Compound & Symmetry & System & Theory & Remark & Calculated bandgap energy [eV] & measured \\
\hline
GeH3Cl & Cmc21 & at 2 GPa & MGGAC & - & 5.79 & - \\
Ag5IF4 & C2/m & - & HSE06 & - & 1.18 & - \\
Sc6CSb & R-3 & - & HISS & - & 0.00 & - \\
CrP4 (chromium tetraphosphide) & C2/c & - & BEEF-vdW & - & 0.00 & - \\
V2SiO5 & Fddd & - & r²SCAN+U & - & 1.42 & - \\
CoCu & P-3m1 & at 10 GPa & r²SCAN+rVV10 & - & 0.00 & - \\
Co4Al & I4/m & - & r2SCAN & - & 0.00 & - \\
KVSe2O8 & C2/m & - & HSE06 & - & 2.92 & - \\
Ti6IrC4 & Cmcm & - & r2SCAN & - & 0.00 & - \\
ScAuO2 & P6_3/mmc & (0001)-plane biaxial strain: -1% & LDA & - & 1.68 & - \\
NaAlP2S6 & Fdd2 & - & HSE06 & - & 3.72 & - \\
CsInUBr6 & P-31c & - & HSE06 & - & 2.54 & - \\
SrCu2SeS & Cmcm & - & HSE06 & - & 0.24 & - \\
SrIn2Sn2 & R-3m & - & r2SCAN & - & 0.00 & - \\
CuBiOTe & P4/nmm & under uniaxial strain of +1.5% in the [100] direction & r2SCAN & doubtful: the gap is so narrow that the bands may be crossed or inverted & 0.02 & unstrained CuBiOTe (P4/nmm): band gap 0.4 eV (approximate value) \\
C12H6N2O2S & P2_1/c & pressurized to 4 GPa & HSE06+D3 & - & 2.61 & - \\
Cs4PdPtH4 & Cmmm & - & evGW@r²SCAN & - & 2.73 & - \\
Ag4O(NO3)2 & P-4n2 & - & DD-r²SCANH with spin-orbit coupling & - & 3.35 & - \\
Ge3Si & I-42d & (110)-oriented surface, 15.9 Å thick hydrogen-passivated film & HISS & - & 1.71 & - \\
SbO2 & Cc & - & G0W0 with spin-orbit coupling & - & 4.08 & SbO2 (Pna21): band gap 3.26 eV (powder, UV-vis absorption at room temperature) \\
SrV4O9 & P4/n & - & r²SCAN+U & - & 2.34 & - \\
double perovskite Ba2CoWO6 & - & - & r²SCAN+U, corrected for spin-orbit coupling & - & 2.71 & optical gap 2.6 eV (single crystal, surface photovoltage at room temperature) \\
SiC (silicon carbide) & I2_12_12_1 & pressurized to 20 GPa & HSEsol & doubtful: the k-points may have missed a band edge, or a crossing of bands & 0.22 & SiC (6H, P63mc) at ambient pressure: band gap 3.03 eV \\
Cs2SeCl4Br2 & I4/mmm & - & r2SCAN & - & 2.38 & - \\